## hafnium oxysulfide (space group P213, No. 198), (111) surface
DFT (r2SCAN) results
E_surf: 0.90 J/m2

## SrCd2As2 (space group P-3m1, No. 164)
r2SCAN+rVV10 results
mean on-site force constant Φ_ii of Sr: 68 N/m
mean on-site force constant Φ_ii of Cd: 73 N/m
mean on-site force constant Φ_ii of As: 106 N/m

## K2YCrSe4 (space group P2/m, No. 10)
r2SCAN+rVV10 results
Cr–Se nearest-neighbor distance: 2.64 angstrom
Y–Se nearest-neighbor distance: 2.83 angstrom
K–Se nearest-neighbor distance: 3.16 angstrom

## SrCu5P2 (space group Immm, No. 71)
r2SCAN with the coupling to phonons results
Sommerfeld coefficient γ (r2SCAN, SOC-corrected where applicable): 7.31 mJ/(mol K²)

## Sc2Pt4GaSn (space group Amm2, No. 38)
DFT (r2SCAN) results
electronic density of states N(E_F) with SO coupling: 0.31 per eV per atom

## KEu4S5 (space group C2/m, No. 12)
hybrid DFT (HSE06) results
computed E_g (one spin channel): 3.40 eV

## WMo2S4Te2 (space group Cm, No. 8), 2D sheet, 2 ML
HSE06+D3 results
average nearest-neighbor distance: 2.449 angstrom
thickness t measured between outermost atomic centres: 10.66 angstrom
avg. interlayer spacing: 6.727 angstrom

## SrRh2Al2 (space group P4/nmm, No. 129)
DFT (r2SCAN) results
lightness in the CIE L*a*b* color space: 81
a* value: 1
CIE b*: 2
chroma in the CIE L*a*b* colour space: 2

## BaPt3GeP (space group Cmcm, No. 63)
DFT (r2SCAN) results
Pt–P nearest-neighbor distance: 2.25 angstrom
Pt–Ge nearest-neighbor distance: 2.42 angstrom
Ba–Pt nearest-neighbor distance: 3.15 angstrom

## Sr3In5 (space group Cmcm, No. 63)
DFT (r2SCAN) results
incompressibility: 37 GPa

## Ag4Pt2InAl (space group P-6m2, No. 187)
DFT (PBEsol) results
remark: doubtful
density of states N(E) averaged over approximately E_F ± 0.2 eV: 0.445 states/eV per atom

## Mn2Co4Ga (space group P63/mmc)
DFT (r2SCAN) results
magnetic moment: 1.82 Bohr magnetons per atom

## MgZn3S4 (space group C2)
DFT (r2SCAN) results
computed E_gap: 2.52 eV
expt.: Zn0.75Mg0.25S (alloy, P63mc): band gap 3.95 eV (film, 300 K, optical transmission)

## K2CaSnSe4 (space group I-42m, No. 121)
r2SCAN+rVV10 shifted to the HSE06 gap results
static refractive index n(0): 2.28
electronic dielectric constant: 5.22
n at 589 nm: 2.44
optical birefringence (λ → ∞): 0.095
birefringence (λ = 589 nm): 0.112
Abbe number (ν_d): 9.2

## NiCr2TiO6 (space group R3, No. 146)
hybrid DFT (HSE06) results
electronic dielectric constant: 5.31
RI: 2.30
birefringence magnitude: 0.026
below-gap reflectance: 0.156
electronic polarizability volume: 13.9 Å³ per formula unit

## LaPd2Au2Zn (space group Cmmm)
DFT (r2SCAN) results
hyperbolic spectral bandwidth Δ(ħω): 0.00 eV
average interband ε₂ between 800 and 2500 nm: 31